Simulation summary

DFT (PBEsol) predicts that La2FeRhGe4 (Amm2) (+1.5% biaxial strain in the (010) plane) has a volume of 19.7 Å³/atom.
r2SCAN meta-GGA predicts that Nb3Cd2N (P4132) has a volume of 15.7 Å³/atom.
DFT (PBEsol) predicts that V3InN (No. 63) has a volume of 13.1 Å³/atom.
As measured, LiO (P63/mmc) at ambient pressure has a volume of 8.47 Å³/atom (diffraction). r2SCAN meta-GGA gives LiO (C2/m) (at 3 GPa) a volume of 8.4 Å³/atom.
In experiments on ScTe (P63/mmc), the volume is 24.71 Å³/atom (293 K, diffraction). r2SCAN meta-GGA predicts that scandium monotelluride (No. 194) has a volume of 25.4 Å³/atom.
r²SCAN+rVV10 predicts that BaAgIn4 (No. 63) has a volume of 26.7 Å³/atom.
Measurements on AgGaS2 (I-42d) find a volume of 21.30 Å³/atom (diffraction). r²SCAN+D4 predicts that chalcopyrite silver gallium sulfide (No. 122) has a volume of 21.2 Å³/atom.
vdW-DF2 predicts that AgCu5P (P4/mmm) (+2.4% biaxial strain in the (100) plane) has a volume of 15.4 Å³/atom.